- (110) Au1 Sn1 surface (No. 62), d_slab = 9.9 Å: TASK E_vac − EF 3.99 eV
- In6NSb5 (Pmmm): HSE06 calculated band gap Eg 0.00 eV
- K3Ta2AsSe11 (Cc): revTPSS mean atomic volume 28.7 Å³/atom; vs experiment: volume 27.78 Å³/atom (diffraction)
- Mo3Al2 (P4/mbm): SOGGA11 DOS within ~0.2 eV of EF 0.822 states/eV per atom
- Cu2 Mg1 S1 Se3 Si1 (No. 8), Al-on-Si substitution: r2SCAN with HSE06 band edges (0/-) acceptor level above the valence band 0.14 eV, (0/-) acceptor level below the conduction band 2.08 eV
- NiSc2B4O10 (P21/c): r2SCAN+U electron effective mass m* 9.70 m0
- Ag2 Ge1 Hg1 Se2 Te2 (No. 5): r2SCAN+rVV10 effective electron mass at 23° to the ab-plane normal 0.088 m0, me*[010] 0.12 m0, me* at 23° from a 0.14 m0
- Ca2 Ga7 Mg12 (No. 147): r2SCAN mean net atomic charge of Ca from Bader analysis 1.33 e, mean net atomic charge of Mg from Bader analysis 1.43 e, mean net atomic charge of Ga from Bader analysis -2.82 e